Computed values

- Cu2O [Pn-3m], at 4 GPa: PBEsol min. optical phonon freq. at Γ (imag. as negative) 60.62 1/cm
- trigonal Hg(IO₃)₂ (mercuric iodate) [P3̄]: r2SCAN+rVV10 total magnetic moment per atom 0.00 μB/atom
- tetragonal Ge4 Sr1 [I4/mmm]: PBEsol min. optical phonon freq. at Γ (imag. as negative) 60.77 1/cm
- tetragonal C1 Mg1 Ni2 [P4/mmm]: r2SCAN average volume per atom 13.1 Å^3/atom
- orthorhombic Co1 H3 Ru1 [Cmcm]: MACE-MPA-0 (machine-learned potential) B_0 170 GPa
- orthorhombic Cu1 Li1 S1 [Cmme]: r2SCAN+rVV10 average volume per atom 16.7 Å^3/atom
- GeC (germanium carbide), 2D form, parallel bilayer, C-on-Ge stacking: rev-vdW-DF2 bilayer binding energy 0.314 J/m²
- rhombohedral O12 P3 Rb1 Sn2 [R3̄]: r2SCAN, Reuss's bound at 300 K r2SCAN-calculated K_Reuss at room temperature 59.8 GPa
- hexagonal As1 Li8 Mg1 [P6₃mc]: PBE density ρ 1.41 g/cm3, cohesion energy 1.99 eV per atom, DOS(E_F) 0.36 per eV per atom
- trigonal TiS₂ (titanium disulfide) [P3̄m1], 2D form, 3-layer: PBE+D3(BJ) cleaving energy 0.56 J/m²
- trigonal ordered AgI₀.₅Cl₀.₅ [P3m1]: r2SCAN+rVV10 electron effective mass for density of states calculations 0.27 m_e, effective electron mass m_n* in the direction of lowest mass 0.25 m_e, heaviest principal electron mass 0.29 m_e, energy separation to the next conduction band at the CBM 2.20 eV, valence-band DOS effective mass 2.17 m_e, hole effective mass in the lightest direction 0.80 m_e
- rhombohedral As2 Cs6 K6 Te3 [R3̄m]: PBE density ρ 3.03 g/cm3, energy above the lowest-energy combination of other phases 34 meV per atom, cohesion energy 2.01 eV per atom
- trigonal Br1 I1 Pb1 [P3m1], 2D form, 2-layer: LDA cleaving energy 0.13 J/m²
- cubic Cl3 H1 Na4 [Pm3̄m]: PBE B_0 23 GPa
- cubic YP (yttrium phosphide) [Fm3̄m]: PET-OMAD-S (machine-learned potential) average volume per atom 22.0 Å^3/atom [measured: volume = 22.57 Å³/atom (diffraction)]
- trigonal Ag1 H2 Pd2 [P3̄m1]: r2SCAN density ρ 9.67 g/cm3, DOS(E_F) 0.24 per eV per atom
- triclinic F4 H6 O2 Si5 [P1]: r2SCAN+rVV10 total magnetic moment per atom 0.00 μB/atom
- orthorhombic Ca2 Cs1 F6 K1 [Imm2]: the Bethe-Salpeter equation (on r2SCAN's bands) Bethe-Salpeter binding energy E_b of the first singlet exciton 1.480 eV
- tetragonal Cr1 P2 W5 [P4̄m2]: r2SCAN largest atomic magnetic moment 1.51 μ_B, J_s 0.00 T, spin polarization ratio at the Fermi energy (absolute value) 0.0 %, energy advantage of parallel spin alignment over the best alternative arrangement -17 meV per magnetic atom
- tetragonal Cu1 Mn1 S2 [I4̄2d], double counting: fixed, kelvin: 600: PBEsol+DMFT at 600 K with a fixed double counting magnetic-ion share of the DMFT DOS at the gap edge where that share is smaller (0 if gapless or if a wide band sets the gap) 0.0 %
- hexagonal K2 Mg2 O6 Te1 [P6₃/mcm]: r2SCAN+rVV10 computed band gap E_g 4.09 eV
- half-Heusler ScPtSb: PBEsol density ρ 9.551 g/cm3, mean distance to the closest neighbouring atom 2.734 Å, unit cell dimension a 6.313 Å, average Pt-site bond length (8 nearest neighbors) 2.734 Å [measured: a = 6.312 Å (powder)]
- trigonal B2 Hf2 Hg1 Te1 [P3m1]: LDA total magnetic moment per atom 0.00 μB/atom
- Bi2C40(CO3)3 [P3]: r2SCAN+rVV10 density ρ 3.42 g/cm3, energy above the lowest-energy combination of other phases 16 meV per atom, cohesion energy 7.07 eV per atom, DOS(E_F) 0.00 per eV per atom
- orthorhombic Cu₂GeTe₃ (copper germanium telluride) [Imm2]: r2SCAN+rVV10 B_0 58 GPa
- orthorhombic ordered CsSb₀.₅P₀.₅ [P2₁2₁2₁]: r2SCAN+rVV10 formation enthalpy -0.57 eV per atom
- cubic ordered Mg₀.₂₅Cd₀.₇₅O [Pm3̄m]: PBEsol (remark: doubtful) D(E) averaged from about 0.4 eV below to about 0.4 eV above E_F 0.029 states/eV per atom
- rhombohedral Ge1 Sb2 Se1 Te3 [R3m], 2D form, 1 ML: rev-vdW-DF2 cleaving energy 0.39 J/m²
- rhombohedral B6 Ba2 O12 Zn1 [R3̄]: G0W0 with the Bethe-Salpeter equation (from r2SCAN) lowest G₀W₀-BSE excitation energy at Q = 0 7.22 eV, computed excitonic binding energy entering the optical bandgap 1.27 eV
- orthorhombic O5 Pa1 U1 [Ima2]: r2SCAN+rVV10 largest atomic magnetic moment 0.90 μ_B, J_s 0.00 T, energy advantage of parallel spin alignment over the best alternative arrangement -3 meV per magnetic atom
- trigonal N3 Ta1 Ti2 [P3̄m1]: r2SCAN formation enthalpy -1.64 eV per atom
- orthorhombic Ag2 Yb1 [Imma]: r2SCAN average volume per atom 22.2 Å^3/atom [measured: volume = 22.93 Å³/atom (diffraction)]